Q: What does r²SCAN+rVV10 give for tetragonal CsEu2RbSb2 (P4mm, no. 99)?
A: The net spin moment is 2.3 μ_B/atom.

Q: What does r²SCAN give for monoclinic IrLiO6Sr3 (C2/c, no. 15)?
A: The net spin moment is 0.0 μ_B/atom.

Task: estimate the r²SCAN result for TiSe (R-3m).
Answer: net spin moment 0.0 μ_B/atom

Q: What does GGA-PBEsol give for tetragonal Hf2OZr2 (P4/mmm, no. 123)?
A: The net spin moment is 0.0 μ_B/atom.

Task: estimate the r²SCAN result for monoclinic GaSc5 (Cm, no. 8).
Answer: net spin moment 0.0 μ_B/atom

Task: estimate the r²SCAN result for K2Hg3Ge2Se8 (Aea2).
Answer: net spin moment 0.0 μ_B/atom

Q: What does OFR2 give for trigonal AgO6OsTa (P312, no. 149)?
A: The net spin moment is 0.2 μ_B/atom.

Task: estimate the r²SCAN+rVV10 result for orthorhombic Al2Ba3Ge3 (Cmcm, no. 63).
Answer: net spin moment 0.0 μ_B/atom

Task: estimate the r²SCAN+rVV10 result for monoclinic Ba6Se5 (C2/m, no. 12).
Answer: net spin moment 0.1 μ_B/atom

Task: estimate the r²SCAN result for triclinic Ge2Mn13 (P-1, no. 2).
Answer: net spin moment 0.0 μ_B/atom

Task: estimate the r²SCAN result for monoclinic Ca2O8Ru3 (C2/m, no. 12).
Answer: net spin moment 0.3 μ_B/atom

Task: estimate the r²SCAN result for monoclinic AlCuO6Si2 (C2/c, no. 15).
Answer: net spin moment 0.0 μ_B/atom

Q: What does r²SCAN give for tetrataenite (FeNi)?
A: The net spin moment is 1.8 μ_B/atom.
Experimentally, Fe0.5Ni0.5 (alloy, Fm-3m) has a saturation moment per atom of 1.69 μB (experimental value quoted from Swartzendruber et al.).

Q: What does DFT-LDA give for cubic HfPd (Pm-3m, no. 221)?
A: The net spin moment is 0.0 μ_B/atom.

Task: estimate the r²SCAN+U+rVV10 result for monoclinic AgBr6KMn2 (C2/c, no. 15).
Answer: net spin moment 0.0 μ_B/atom

Q: What does r²SCAN give for tetragonal Ca2FeGe3Ir4 (P-4m2, no. 115)?
A: The net spin moment is 0.0 μ_B/atom.